First-principles data

- monoclinic Bi2Mg (C2/m): r2SCAN+rVV10 volume 29 A^3/atom
- α-Bi2O3 (P21/c), +2% uniaxial strain along [100]: r²SCAN volume 17 A^3/atom; vs measured: unstrained Bi2O3 (P21/c): volume = 16.47 Å³/atom (diffraction)
- orthorhombic F19Fe10O (Amm2): r2SCAN+U volume 12 A^3/atom
- PbNiBiF (P4/nmm), +1.5% uniaxial strain along [001]: PET-OMAD-S (machine-learned potential) volume 20 A^3/atom
- rhombohedral FeNi (R-3m): SevenNet-l3i5 (machine-learned potential) volume 11 A^3/atom; vs measured: FeNi (P4/mmm): volume = 11.49 Å³/atom (diffraction)
- monoclinic Cu6SnSr2 (C2/m): PET-OMat-S (machine-learned potential) volume 19 A^3/atom
- tetragonal BaRuS3Th3 (P4/mmm): r2SCAN+rVV10 volume 26 A^3/atom
- rhombohedral Si7Sn (R3m): r²SCAN volume 22 A^3/atom
- cubic ClLi6O5P (F-43m): HSE volume 11 A^3/atom
- rhombohedral B2O6RhSc (R-3): r²SCAN volume 10 A^3/atom
- Bi2Si2O7 (C2/m), +0.5% biaxial strain in the (001) plane: GGA-PBEsol volume 14 A^3/atom
- hexagonal FeGe, -3% (10-10) biaxial strain: GGA-PBEsol volume 13 A^3/atom; vs measured: unstrained FeGe (P213): volume = 12.89 Å³/atom (diffraction)